When Al on Sc's site next to Mg on Sc's site in cubic Sc2O3 [Ia-3] is calculated with PBE0 (remark: the host may rearrange around Al_Sc–Mg_Sc(+2); the host may rearrange around Mg_Sc(+1)), the association energy (> 0 is attractive) for (Al_Sc–Mg_Sc)^{••} formed from Al_Sc^{•} + Mg_Sc^{•} is 0.16 eV. When W2MoSe6 [P-6m2] (at 2 GPa) is calculated with HSE06+D3, the calculated E_gap is 1.4 eV. We ran r2SCAN+rVV10 on Zr0.55Y0.45O1.775 glass (remark: a learned potential made the glass) and found that its ε_∞ is 4.31 and its ε(0) is 19.3. We ran HSE on NbW2Se6 [Cm] and found that its calculated E_gap is 0.0 eV. When Cs3TiTe3 [C2/m] is calculated with r2SCAN+rVV10, the energy offset ΔE to the next same-spin valence band is 1.20 eV. We ran GGA-PBEsol on AsPO4 [Cmcm, #63] and found that its atomic volume is 13 A^3/atom. Experiment gives AsPO4 (Pnma) a volume of 12.71 Å³/atom (diffraction). When Rb2Eu2BiSb [P4mm] is calculated with r2SCAN+rVV10, the m_e* (DOS) is 0.61 m0, the N_C (300 K) is 1.2e+19 cm^-3, the energy separation to the next conduction band of the same spin is 0.04 eV, the absolute energy difference between the majority- and minority-spin conduction band edges is 0.17 eV, the hole effective mass is 50 m0 and the effective hole mass for density of states calculations is 39 m0. We ran r²SCAN on BaAuGa2Sn [Imm2, #44] and found that its atomic volume is 24 A^3/atom. We ran HSE06+D3(BJ) on InGaAl4Te6 [Cm, #8] and found that its K_0 is 28 GPa. We ran r²SCAN on Ti2TaPd [P4/mmm, #123] and found that its 3d-projected local density of states at the Fermi level per eV per titanium atom is 0.87, its 5d-projected local density of states at the Fermi level per eV per tantalum atom is 0.81 and its 4d-projected local density of states at the Fermi level per eV per palladium atom is 0.19. We ran r²SCAN on RuAsTe [P21/c] and found that its shear elastic modulus is 88.6 GPa, its E-modulus is 217 GPa, its Poisson's ratio is 0.22, its volumetric mass density is 8.44 g/cc, its bulk modulus B is 130 GPa and its universal anisotropy index (5G_V/G_R + K_V/K_R − 6) is 0.40. As measured, it has a density of 8.58 g/cm³ (arsenopyrite type, 298 K, X-ray density). We ran r2SCAN+rVV10 with HSE06 band edges on a Mo(110) contact to Bi2Sn2O7(110) (remark: this method failed a lab check: a barrier's change between two metals on one substrate) and found that its Schottky barrier Φ_p is 3.08 eV. When half-Heusler TiPdSn [F-43m, #216] (600 K) is calculated with r²SCAN, the frequency at which the normalised accumulated lattice thermal conductivity for 100 nm crystallites reaches 50% is 71 1/cm and the frequency at which the normalised accumulated lattice thermal conductivity for 100 nm crystallites reaches 90% is 132 1/cm. We ran HSE on NpF3 [P63/mmc, #194] and found that its calculated E_gap is 4.0 eV. We ran r²SCAN on Ag2BiAlS4 [Pmn21] (at 300 K) and found that its size of cubic forces relative to harmonic forces in per cent for classical thermal motion is 23, its four-phonon scattering as a percentage of all scattering of heat-carrying phonons is 25 and its coherence contribution to lattice thermal conductivity in percent is 26. We ran r²SCAN on amorphous Fe58Co32B10 (remark: a learned potential made the glass) and found that its gravimetric density is 7.866 g/cc, its average coordination number is 12.5, its average bond distance is 2.515 Å and its per-atom formation energy is 0.047 eV per atom. We ran PBEsol+DMFT on NiGe2 [C2/m, #12] ([100] axis strained uniaxially by +1.5%) and found that its largest persistent d-electron local moment in the paramagnet is 0.045 μ_B, its largest unscreened (instantaneous) d-shell local moment is 0.997 μ_B and its quasiparticle mass enhancement is 1.113. When Na2MgGeS4 [I-4, #82] is calculated with r²SCAN, the effective mass of conduction electrons within the a–b plane is 1.3 m0 and the m_e* along c is 0.78 m0. We ran HSE on Zn5In2S8 [I-4m2, #119] ([110] axis strained uniaxially by -0.8%) and found that its calculated smallest direct gap is 2.671 eV, its harmonic mean of the directional hole effective masses is 0.530 m0, its strain energy is -0.349 meV per atom and its tension-positive uniaxial stress is -0.294 GPa. Measurements on unstrained Zn5In2S8 (P3m1) find a band gap of 2.88 eV (powder, diffuse reflectance). We ran r²SCAN on the (100) surface of Cu5Al2Si [I4/mmm] (5.6 Å film) and found that its average nearest-neighbor distance is 2.444 Å, its slab thickness between the outermost nuclei is 4.110 Å and its shortest interatomic contact is 2.354 Å. When an Au(100)/Ag2SiS3(001) junction is calculated with r2SCAN+rVV10, the closest atomic contact across the interface is 2.67 Å and the interface dipole Δ is 0.373 eV. We ran r2SCAN+rVV10 on Fr3OI [P63/mmc, #194] and found that its energy above the ground-state hull is 0.0 meV per atom, its volumetric mass density is 6.53 g/cc and its heat of formation with spin-orbit effects included is -1.440 eV per atom. We ran r²SCAN on Ag6TeF12 [R-3] and found that its shear elastic modulus is 10.5 GPa, its E-modulus is 29.7 GPa, its Poisson's ratio is 0.42, its volumetric mass density is 5.65 g/cc, its bulk modulus B is 57.7 GPa and its universal anisotropy index (5G_V/G_R + K_V/K_R − 6) is 0.47. We ran r2SCAN+SOC on Hf4PtZn [Cmmm, #65] and found that its atomic volume is 19 A^3/atom. We ran r²SCAN on the (10-10) surface of Ba3ZrSn2O9 [P-3m1] (ending in half a plane of O over BaSnO, 2 O and BaZrO, from the bulk band edges) and found that its E_vac − E_CBM is 2.9 eV. We ran r2SCAN+U on Ca2CoF7 [Pnma, #62] and found that its atomic volume is 13 A^3/atom. When Mn2Sn [P-62m, #189] (magnetic ordering: ferromagnetic) is calculated with GGA-PBEsol, the a-axis length is 7.327 Å, the lattice parameter c is 3.064 Å, the volumetric mass density is 7.994 g/cc and the average nearest-neighbor distance is 2.654 Å. When MnSiF6 [R-3] is calculated with r2SCAN+U, the energy above the ground-state hull is 0.0 meV per atom and the volumetric mass density is 3.43 g/cc. We ran r²SCAN on Sc2RhAg [P4/mmm] and found that its electric field gradient V_zz at Ag is 0.60 ×10²¹ V/m² and its η_Q(Ag) is 0.00. We ran r²SCAN on Zr4BiSbAs2 [P-6m2, #187] and found that its mean imaginary part of the interband dielectric function from 800 to 2500 nm is 33. We ran r²SCAN on inverse spinel MgGa2O4 (100) [P4122, #91] (top layer half a plane of Ga2O4, then MgGa3O4, from the bulk band edges) and found that its E_vac − E_CBM is 4.3 eV. When Sr4Pd2Pt [R-3m, #166] is calculated with r²SCAN, the mean atoms-in-molecules (AIM) charge on Sr is 1.27 e, the mean atoms-in-molecules (AIM) charge on Pd is -1.71 e and the mean atoms-in-molecules (AIM) charge on Pt is -1.65 e.